compound	space group	case	theory	remark	result	expt.
RuRh	#156	-	DFT-r2SCAN	-	DOS near E$_{F}$ (about ±0.2 eV) 1.034 states/eV per atom; mean Fermi velocity ⟨v$_{F}$⟩ 4.837 10⁵ m/s; polarization-averaged intraband plasma energy 7.798 eV; unscreened plasma energy in the basal plane 8.444 eV; c-axis Drude plasma frequency 6.311 eV; direction-averaged ρλ 4.998 10⁻¹⁶ Ω m²	-
WV2	Fd-3m	-	PW91	-	DOS near E$_{F}$ (about ±0.2 eV) 0.545 states/eV per atom	-
HfMoCO	P3m1	on the lattice of HfMoCN	DFT-PBEsol	-	DOS near E$_{F}$ (about ±0.2 eV) 0.401 states/eV per atom; mean Fermi velocity ⟨v$_{F}$⟩ 2.491 10⁵ m/s; polarization-averaged intraband plasma energy 2.566 eV; unscreened plasma energy in the basal plane 3.065 eV; c-axis Drude plasma frequency 0.981 eV; direction-averaged ρλ 20.47 10⁻¹⁶ Ω m²	-
B2 AlTi	-	-	rev-vdW-DF2	-	DOS near E$_{F}$ (about ±0.2 eV) 1.164 states/eV per atom; mean Fermi velocity ⟨v$_{F}$⟩ 2.680 10⁵ m/s	-
MgCu2-type Ni$_{2}$Sc	-	-	DFT (LDA)	-	DOS near E$_{F}$ (about ±0.2 eV) 0.670 states/eV per atom	-
Ta2VN3	P-6	-2.25% biaxial strain in the (0001) plane, other dimensions held	DFT-PBEsol	doubtful	DOS near E$_{F}$ (about ±0.2 eV) 0.174 states/eV per atom	-
HfTiCN	#123	-	DFT-PBE	-	DOS near E$_{F}$ (about ±0.2 eV) 0.290 states/eV per atom; mean Fermi velocity ⟨v$_{F}$⟩ 6.734 10⁵ m/s	-
bcc Ta	-	+0.5% (001) biaxial strain	DFT-PBE	-	DOS near E$_{F}$ (about ±0.2 eV) 1.309 states/eV per atom; mean Fermi velocity ⟨v$_{F}$⟩ 6.103 10⁵ m/s; polarization-averaged intraband plasma energy 9.032 eV; unscreened plasma energy in the basal plane 8.992 eV; c-axis Drude plasma frequency 9.111 eV; direction-averaged ρλ 4.164 10⁻¹⁶ Ω m²	unstrained Ta (Im-3m): plasma energy = 7.2 eV (295 K, Drude fit), plasma energy = 6.2 eV
Al$_{3}$Cu	#139	-	DFT-r2SCAN	-	DOS near E$_{F}$ (about ±0.2 eV) 0.329 states/eV per atom; mean Fermi velocity ⟨v$_{F}$⟩ 12.77 10⁵ m/s; polarization-averaged intraband plasma energy 10.59 eV; unscreened plasma energy in the basal plane 10.78 eV; c-axis Drude plasma frequency 10.21 eV; direction-averaged ρλ 6.141 10⁻¹⁶ Ω m²	-
Pt$_{4}$GeSi	#187	at p = 2.5 GPa	DFT (LDA)	-	DOS near E$_{F}$ (about ±0.2 eV) 0.467 states/eV per atom	-
SnPdAuGa	#156	-	DFT-PBEsol	-	DOS near E$_{F}$ (about ±0.2 eV) 0.422 states/eV per atom; mean Fermi velocity ⟨v$_{F}$⟩ 8.890 10⁵ m/s; polycrystalline shear modulus in the Voigt-Reuss-Hill approximation 15.47 GPa; modulus of elasticity (Hill average) 44.35 GPa; elastic stiffness coefficient c$_{11}$ 113.5 GPa; elastic stiffness coefficient c$_{12}$ 106.5 GPa	-
Ag$_{5}$Sr	#191	-	rev-vdW-DF2	-	DOS near E$_{F}$ (about ±0.2 eV) 0.411 states/eV per atom	-
CsCl-type InRh	#221	-	r2SCAN+SOC	-	DOS near E$_{F}$ (about ±0.2 eV) 0.594 states/eV per atom; mean Fermi velocity ⟨v$_{F}$⟩ 4.117 10⁵ m/s	-
YNi2B2C	I4/mmm	-3% biaxial strain in the (001) plane	DFT (LDA)	-	DOS near E$_{F}$ (about ±0.2 eV) 0.460 states/eV per atom; strain energy 21.87 meV/atom; average in-plane normal stress (+ tensile, − compressive) -12.46 GPa	-
RhPtRuAl3	P4mm	-	DFT-PBEsol	-	DOS near E$_{F}$ (about ±0.2 eV) 0.226 states/eV per atom; polycrystalline shear modulus in the Voigt-Reuss-Hill approximation 99.86 GPa; modulus of elasticity (Hill average) 259.1 GPa; elastic stiffness coefficient c$_{11}$ 306.9 GPa; elastic stiffness coefficient c$_{12}$ 191.1 GPa; elastic stiffness coefficient c$_{13}$ 135.5 GPa	-
Heusler SnNi$_{2}$Li	-	-	WC	-	DOS near E$_{F}$ (about ±0.2 eV) 0.609 states/eV per atom; mean Fermi velocity ⟨v$_{F}$⟩ 5.345 10⁵ m/s	-
ZnNaSb	#129	at p = 3 GPa	optB86b-vdW	-	DOS near E$_{F}$ (about ±0.2 eV) 0.094 states/eV per atom	-
Pb	#225	-	AM05	-	DOS near E$_{F}$ (about ±0.2 eV) 0.493 states/eV per atom; mean Fermi velocity ⟨v$_{F}$⟩ 14.35 10⁵ m/s	-
WSiAs	P4/nmm	-	DFT-PBE	-	DOS near E$_{F}$ (about ±0.2 eV) 0.523 states/eV per atom; polycrystalline shear modulus in the Voigt-Reuss-Hill approximation 80.38 GPa; modulus of elasticity (Hill average) 208.2 GPa; elastic stiffness coefficient c$_{11}$ 228.3 GPa; elastic stiffness coefficient c$_{12}$ 148.6 GPa; elastic stiffness coefficient c$_{13}$ 123.1 GPa	-
Hf2Au	I4/mmm	+1.6% biaxial strain in the (001) plane	DFT-PBEsol	-	DOS near E$_{F}$ (about ±0.2 eV) 0.396 states/eV per atom; mean Fermi velocity ⟨v$_{F}$⟩ 4.447 10⁵ m/s; polarization-averaged intraband plasma energy 3.551 eV; unscreened plasma energy in the basal plane 3.691 eV; c-axis Drude plasma frequency 3.255 eV; direction-averaged ρλ 20.75 10⁻¹⁶ Ω m²	-
C15 V$_{2}$Zr	-	-	DFT-r2SCAN	-	DOS near E$_{F}$ (about ±0.2 eV) 2.053 states/eV per atom	-
NbSiAs	P4/nmm	at 2 GPa	DFT (LDA)	-	DOS near E$_{F}$ (about ±0.2 eV) 0.196 states/eV per atom	-
AlAgLi$_{2}$	#216	lattice fixed to that of Li$_{2}$AgIn	DFT-PBEsol	-	DOS near E$_{F}$ (about ±0.2 eV) 0.346 states/eV per atom; mean Fermi velocity ⟨v$_{F}$⟩ 9.620 10⁵ m/s	-
TiW2NbSi4	Pmm2	-	WC	-	DOS near E$_{F}$ (about ±0.2 eV) 0.463 states/eV per atom	-